Computed values

When amorphous 88.3SiO2–6.1Al2O3–5.6B2O3 (mol%) is calculated with r2SCAN+rVV10 (remark: a learned potential made the glass; the cells have voids), the longitudinal speed of sound is 5.82 km/s and the transverse speed of sound is 3.37 km/s. Experimentally, WC (P-6m2) has a longitudinal speed of sound of 6655 m/s, or 6.655 km/s, a transverse speed of sound of 4.4 km/s (ceramic, 98.5% dense, sound velocity measurement) and a Debye temperature of 621 K (calorimetric, per gram-atom basis, average or preferred value, low-temperature heat capacity). When hexagonal WC (space group P-6m2, #187) is calculated with SCAN, the longitudinal speed of sound is 7.15 km/s, the transverse speed of sound is 4.31 km/s and the Debye temperature is 650 K. In the lab, NbC (Fm-3m) shows a Debye temperature of 742 K (from elastic constants, per gram-atom basis, average or preferred value). We ran DFT (LDA) on rock-salt NbC (space group Fm-3m, #225) and found that its longitudinal speed of sound is 8.89 km/s, its transverse speed of sound is 5.29 km/s and its Debye temperature is 782 K. In the lab, YAl3(BO3)4 (R32) shows a Debye temperature of 820 K (calorimetric, approximate, from specific heat at 1.5-25 K). When YAB (YAl3(BO3)4) is calculated with optB86b-vdW, the longitudinal speed of sound is 9.00 km/s, the transverse speed of sound is 4.62 km/s and the Debye temperature is 725 K. Measurements on YCo3B2 (P6/mmm) find a Debye temperature of 573 K (calorimetric, specific heat). We ran revPBE on YCo3B2 (space group P6/mmm, #191) and found that its longitudinal speed of sound is 7.07 km/s, its transverse speed of sound is 4.10 km/s and its Debye temperature is 607 K. Experimentally, Mo3Sb7 (Im-3m) has a Debye temperature of 283 K (polycrystal, calorimetric, relaxation calorimetry). When Ir3Ge7-type Mo3Sb7 is calculated with rVV10, the longitudinal speed of sound is 4.50 km/s, the transverse speed of sound is 2.44 km/s and the Debye temperature is 283 K.